First-principles data

* orthorhombic Ag<sub>4</sub>InGa<sub>2</sub> [Cmmm]: r2SCAN Ag 4d orbital occupancy per atom 9.8, centroid of the occupied Ag 4d PDOS (E<sub>F</sub> = 0) -5.24 eV, In 5s orbital occupancy per atom 1.3, centroid of the occupied In 5s PDOS (E<sub>F</sub> = 0) -5.41 eV, In 5p orbital occupancy per atom 2.2, centroid of the occupied In 5p PDOS (E<sub>F</sub> = 0) -3.47 eV
* monoclinic BT2 (BaTi<sub>2</sub>O<sub>5</sub>) [C2/m]: r2SCAN ΔE(VB1–VB2) 0.30 eV
* orthorhombic LiHI [Immm]: r2SCAN+rVV10 shifted to the HSE06 gap RI at 589 nm (along a) 1.75, b-axis refractive index at 589 nm 1.76, refractive index n in the crystallographic c direction at λ = 589 nm 1.73
* ZnInGaO4 [R3m], Be on In's site: r2SCAN with HSE06 band edges (remark: further charges may be stable) trap level E<sub>t</sub> − E<sub>v</sub> (3+/2+) 0.19 eV, trap depth E<sub>c</sub> − E<sub>t</sub> (3+/2+) 2.82 eV, trap level E<sub>t</sub> − E<sub>v</sub> (2+/0) 0.85 eV, trap depth E<sub>c</sub> − E<sub>t</sub> (2+/0) 2.16 eV, acceptor ionization energy (0/−) 0.98 eV, trap depth E<sub>c</sub> − E<sub>t</sub> (0/−) 2.03 eV
* triclinic BaMgZn<sub>2</sub>F<sub>8</sub> [P-1]: r2SCAN shifted to the HSE06 gap n<sub>∞</sub> 1.46, high-frequency dielectric constant 2.12, index of refraction at 589 nm 1.46, zero-frequency electronic birefringence Δn(0) 0.030, optical birefringence at 589 nm 0.031, Abbe value 92
* zinc-blende cuprous chloride [F-43m]: SCAN orientation-averaged shear modulus G 10.1 GPa, Young's modulus (isotropic average) 28.5 GPa, isotropic Poisson ratio ν 0.414, elastic tensor component C<sub>11</sub> 63.1 GPa, elastic tensor component C<sub>12</sub> 51.3 GPa, elastic tensor component C<sub>13</sub> 51.3 GPa; vs measured: shear modulus 8.9 GPa, Young's modulus 24.8 GPa, Poisson's ratio 0.396 (zincblende, Hill average from single-crystal stiffnesses, ultrasonic pulse), C11 45.4 GPa (single crystal, 300 K), C12 36.3 GPa (sphalerite)
* cubic cesium manganese(II) hexacyanoferrate(II) (Cs<sub>2</sub>MnFe(CN)<sub>6</sub>) [Fm-3m]: HSE06 calculated direct band gap 5.27 eV
* orthorhombic K<sub>2</sub>NaInP<sub>2</sub> [Ibam]: r2SCAN+rVV10 and r2SCAN electron Fröhlich coupling constant 0.790, electron polaron binding energy E<sub>p</sub> 23 meV, e⁻ polaron eff. mass 0.22 m_0, Frohlich coupling strength for holes 2.47, binding energy of the hole polaron 73 meV, average LO phonon energy 29 meV
* orthorhombic SrIr<sub>2</sub>B<sub>2</sub> [Fddd]: r2SCAN N(E<sub>F</sub>) including spin-orbit coupling 0.17 per eV per atom
* InSe/HgI<sub>2</sub> vdW heterojunction: r2SCAN+rVV10 with HSE06 band edges (remark: this method failed a lab check: barrier for holes) valence-band edge of the bottom layer above that of the top layer 0.021 eV
* MnCr3(PO4)4 [Pm]: HSE06 calculated band gap 2.9 eV
* tetragonal Sc<sub>4</sub>SbTe<sub>3</sub>(100) surface [I4/mmm]: RPBE (remark: on (100), next to Sc) RPBE energy barrier for dissociative chemisorption of H<sub>2</sub>(g) 1.072 eV, DFT-RPBE transition state energy for dissociative chemisorption of H<sub>2</sub> 1.07 eV